Simulation summary

crystal & symmetry & case & theory & remark & result & observed \\
\hline
Na$_2$LiDyCl$_6$ & R3, #146 & - & r2SCAN+rVV10 & - & volume per atom 24.5 Å^3/atom & - \\
Ni$_3$Si & Pm$\bar{3}$m, #221 & +1.6% [111] uniaxial strain, lateral dimensions fixed & GFN1-xTB (tight binding) & - & lowest zone-center optical phonon frequency (negative if imaginary) -79.59 cm^-1 & - \\
pyrite-type PtP$_2$ & Pa$\bar{3}$, #205 & - & DFT (PBE) & - & computed direct gap E$_g$^dir 1.47 eV & - \\
Si with 33% Ge, doped with 10^19.85 cm⁻³ Ga, grown at 900 °C & - & - & VASP (PBEsol with hybrid band edges) & - & base-10 logarithm of the hole concentration per cm³ 19.85; log₁₀ of the concentration of compensating charges in cm⁻³ 14.79; log₁₀(solubility/cm⁻³) 19.99; dopant supersaturation -0.0720 eV & - \\
HfPtSi & Pnma, #62 & - & PET-OMAD-S (machine-learned potential) & - & bulk modulus K 187 GPa & - \\
ThS2 & P63mc & - & r2SCAN+rVV10 & - & theoretical density 5.73 g/cc; decomposition energy ΔE$_d$ (compound minus competing phases) 192 meV atom⁻¹; cohesive energy per atom 6.33 eV atom⁻¹ & ThS2 (C23, Pnma): density 7.234 g/cm³; ThS2 (Pnma): cohesive energy 6.15 eV per atom (heats of formation) \\
PtSi$_2$As$_2$ & Cc, #9 & - & r2SCAN+rVV10 & - & E$_f$ -0.35 eV atom⁻¹ & - \\
In & I4/mmm, #139 & - & PBE+D4 & - & volume per atom 26.1 Å^3/atom & volume 26.14 Å³/atom (diffraction) \\
wurtzite AlN(11$\bar{2}$0) surface & P6$_3$mc, #186 & 4.7 Å thick & revPBE & - & CBM depth below vacuum 3.09 eV & AlN (P63mc): surface electron affinity 1.9 eV \\
KLiBeF$_4$ & P6$_3$, #173 & - & DFT (PBE) & - & theoretical density 2.18 g/cc; decomposition energy ΔE$_d$ (compound minus competing phases) -13 meV atom⁻¹; cohesive energy per atom 4.66 eV atom⁻¹ & - \\
TaNbN$_2$ & P4/mmm, #123 & - & r2SCAN meta-GGA & - & electronic density of states near the Fermi level (within about 0.2 eV) 0.454 states/eV per atom; direction-averaged Drude plasma frequency 10.21 eV; ab-plane unscreened plasma frequency 10.40 eV; ħω_p,c 9.801 eV; directionally averaged resistivity–mean free path product 4.854 10⁻¹⁶ Ω m²; bulk resistivity × MFP, basal plane 4.713 10⁻¹⁶ Ω m² & - \\
Sr3Fe2O7 & Cmcm & - & r2SCAN meta-GGA & the magnetic order is undecided & highest magnetic moment on any atom 3.34 Bohr magnetons; saturation magnetic polarisation J$_s$ 0.00 T; modulus of the electron spin polarization P(E$_F$) 0.0 %; ferromagnetic stabilization energy relative to the lowest competing magnetic order 0.0 meV per magnetic atom & Sr3Fe2O7 (I4/mmm): ordered moment 3.58 μB (for Fe, give or take 0.11, the in-plane moment of an elliptical helix, smaller along c, at 10 K, by neutron diffraction, on a single crystal) \\
GaAlN$_2$ & R3m, #160 & -1% strain applied along the [1$\bar{1}$00] axis & DFT (PBEsol) & - & v$_L$ (polycrystal) 8.551 km/s; S-wave velocity of the polycrystalline material 4.836 km/s; elastic-constant Debye temperature T$_D$ 722.4 K & - \\
BaPtBi & P63/mmc & - & DFT (PBEsol) & - & volume per atom 30.4 Å^3/atom & - \\
Al3P2Sb & P3m1 & - & PET-OMAD-S (machine-learned potential) & - & E$_f$ -0.36 eV atom⁻¹ & - \\
Pt$_2$Al$_3$ & P$\bar{3}$m1, #164 & - & DFT (PBEsol) & - & out-of-plane (c-axis) ρλ product 27.85 10⁻¹⁶ Ω m² & - \\